| compound | symmetry | case | functional | result | experiment |
|---|---|---|---|---|---|
| IrF4 | Fdd2 | - | DFT (r2SCAN) | magnetic moment per atom 0.20 μB/atom | - |
| LaMoO4 | C2/c | - | r2SCAN+U | dω_max/dP 3.4 cm-1/GPa; mode Grüneisen parameter of the highest-frequency phonon 0.56; lowest mode Grüneisen parameter γi, excluding modes below 50 cm-1 -0.07; bulk modulus B 129 GPa | - |
| Ba2CdPaS5 | Cmc2_1, No. 36 | - | r2SCAN+rVV10 | electron occupation of the 5p subshell per barium atom 6.0; VBM-referenced center of mass of the occupied Ba 5p partial DOS -13.42 eV; electron occupation of the 4d subshell per cadmium atom 10; VBM-referenced center of mass of the occupied Cd 4d partial DOS -9.17 eV; electron occupation of the 6d subshell per protactinium atom 2.4; electron occupation of the 5f subshell per protactinium atom 1.8 | - |
| NaBiF4 (sodium bismuth fluoride) | I4_1/amd, No. 141 | on the lattice of AgBiF4 | DFT (r2SCAN) | mean NN distance 2.414 Å; avg. NN distance at the Na site (8 neighbors) 2.513 Å | - |
| MoMnAs2 | Pmn21 | - | DFT (r2SCAN) | atomic volume 16.1 A^3/atom | - |
| Cl3Cs2FPt | Amm2, No. 38 | - | r2SCAN+rVV10 | distance to the convex hull 54 meV per atom; cohesive energy per atom 3.61 eV atom⁻¹; calculated density 4.44 g/cm^3; heat of formation with spin-orbit effects included -1.816 eV atom⁻¹ | - |
| D022-type trinickel aluminide | - | - | hybrid DFT (HSE06) | computed energy gap 0.00 eV | Ni3Al (phase not stated): band gap = 0 eV (metallic, no gap) |
| CoFe | Fd-3m, No. 227 | - | DFT (r2SCAN) | dω_max/dP 2.3 cm-1/GPa; mode Grüneisen parameter of the highest-frequency phonon 1.72; lowest mode Grüneisen parameter γi, excluding modes below 50 cm-1 1.72; bulk modulus B 201 GPa | CoFe (Pm-3m): bulk modulus = 188 GPa (300 K) |
| C4H12N2O10P2V2 | P2_1/c, No. 14 | - | r2SCAN+U+rVV10 | slope of Eg versus pressure 25.7 meV/GPa; computed dE_g/d ln V -1.13 eV; computed direct band gap deformation potential ∂Eg,dir/∂ln V -1.12 eV; volume dependence of the magnetic moment, ∂ln m/∂ln V 0.05; bulk modulus B 43.9 GPa | - |
| ordered Ta0.5Nb2.5Pt | P-4m2, No. 115 | - | DFT (r2SCAN) | wavelength of the dip in reflectivity 600 nm; reflectivity at the dip 63 % | - |
| Cl8Li5Mn | Cmmm, No. 65 | - | hybrid DFT (HSE06) | computed lowest direct bandgap 1.97 eV | - |
| ZnHf2O5 | Cc | - | DFT (r2SCAN) | calculated density 8.32 g/cm^3; E_compound − E_competing phases 80 meV per atom; cohesive energy per atom 6.73 eV atom⁻¹ | - |
| CdGePt5 | P4/mmm, No. 123 | - | DFT (r2SCAN) | electron occupation of the 4p subshell per germanium atom 2.8; occupied Ge 4p band centre relative to EF -4.66 eV | - |
| Pt3Se10SnTi | P3m1, No. 156 | at 1.5 GPa | HSE06+D3(BJ) | atomic volume 20.1 A^3/atom | - |
| AgAl2Ir2NiTi2 | P-4m2, No. 115 | 193Ir Mössbauer spectroscopy | DFT (r2SCAN) | ⟨δ⟩ relative to Ir metal 1.24 mm/s | - |
| Al3CuLa4 | P4/mmm, No. 123 | - | DFT (r2SCAN) | La 5d PDOS at EF (states/eV/La atom) 0.72; La 4f PDOS at EF (states/eV/La atom) 0.088; Cu 3d PDOS at EF (states/eV/Cu atom) 0.13; Al 3p PDOS at EF (states/eV/Al atom) 0.34 | - |
| C14H13IN2PdS | P-1 | - | r2SCAN+rVV10 | mean net atomic charge of N from Bader analysis -0.58 e; mean net atomic charge of H from Bader analysis 0.06 e; mean net atomic charge of Pd from Bader analysis 0.45 e; mean net atomic charge of C from Bader analysis 0.02 e; mean net atomic charge of S from Bader analysis 0.10 e; mean net atomic charge of I from Bader analysis -0.43 e | - |
| BaP8 | P-1, No. 2 | - | DFT (r2SCAN) | phonon free energy at 50 K 49 meV per atom; phonon free energy at 100 K 46 meV per atom; phonon free energy at 200 K 32 meV per atom; phonon free energy at 298 K 10 meV per atom; phonon free energy at 600 K -99 meV per atom; phonon free energy at 1000 K -301 meV per atom | - |
| FeGaSc | C2/m, No. 12 | - | DFT (r2SCAN) | minimum Fe–Fe interatomic distance 2.33 Å; shortest Fe–Ga distance 2.46 Å; shortest Sc–Ga distance 2.82 Å | - |
| Hf2Zr2Si7P | P-1 | - | DFT (r2SCAN) | calculated density 6.35 g/cm^3; cohesive energy per atom 5.65 eV atom⁻¹; DOS at the Fermi level 0.186 per eV per atom | - |
| CuGeY | P6_3/mmc, No. 194 | - | DFT (r2SCAN) | critical temperature for superconductivity with Coulomb parameter μ* = 0.10 0.17 K; critical temperature for superconductivity with Coulomb parameter μ* = 0.16 0.00 K | - |
| As4Cr5 | I4/m, No. 87 | - | DFT (r2SCAN) | magnetic moment per atom 0.00 μB/atom | - |
| LaWN3 (lanthanum tungsten nitride) | R3c, No. 161 | - | DFT (r2SCAN) | distance to the convex hull 0.0 meV per atom; cohesive energy per atom 6.47 eV atom⁻¹; calculated density 9.34 g/cm^3; heat of formation with spin-orbit effects included -1.209 eV atom⁻¹ | - |
| Al2Bi2Sc5 | Cmce, No. 64 | - | DFT (r2SCAN) | electron occupation of the 3d subshell per scandium atom 1.8; occupied Sc 3d band centre relative to EF -1.53 eV; electron occupation of the 3p subshell per aluminum atom 2.8; occupied Al 3p band centre relative to EF -1.80 eV; electron occupation of the 6s subshell per bismuth atom 1.7; occupied Bi 6s band centre relative to EF -11.18 eV | - |
| ScTaO4 | Pnc2 | at 600 K | DFT (r2SCAN) | median mean free path of heat-carrying phonons 23 nm; median group velocity of heat-carrying phonons 3.0 km/s; median lifetime of heat-carrying phonons 5.9 ps | - |
| Ge4La2NiPt3 | P-4m2, No. 115 | - | DFT (r2SCAN) | electron occupation of the 5d subshell per lanthanum atom 2.2; occupied La 5d band centre relative to EF -2.81 eV; electron occupation of the 4f subshell per lanthanum atom 0.2; occupied La 4f band centre relative to EF -2.11 eV; electron occupation of the 3d subshell per nickel atom 8.9; occupied Ni 3d band centre relative to EF -1.67 eV | - |
| Cr2FeB2 | P4/mbm | - | DFT (r2SCAN) | mean net atomic charge of Cr from Bader analysis 0.83 e; mean net atomic charge of Fe from Bader analysis 0.17 e; mean net atomic charge of B from Bader analysis -0.92 e | - |
| B3CdO6Rb | C2/c, No. 15 | - | DFT (r2SCAN) | bulk modulus B0 45 GPa | - |
| Br2F4RuTl2 | P-1, No. 2 | - | DFT (r2SCAN) | maximum spin moment within an atomic sphere 1.12 μ_B | - |
| AsAuCu2Se4 | I-42m, No. 121 | - | DFT (r2SCAN) | Fermi-level density of states g(EF) in the presence of SOC 0.14 per eV per atom | - |
| GeNi6Zn2 | P-62m, No. 189 | - | DFT (r2SCAN) | real part of the dielectric constant at a wavelength of 633 nm -6.0; imaginary part of the dielectric constant at a wavelength of 633 nm 14 | - |
| BaBi3Cu | Pmn2_1, No. 31 | - | r2SCAN+rVV10 | absorption cross section per particle volume (C_abs/V) for a small sphere immersed in water, 400 to 700 nm 19 μm²/μm³; absorption cross section per particle volume (C_abs/V) for a small sphere immersed in water, 700 to 1350 nm 5.0 μm²/μm³ | - |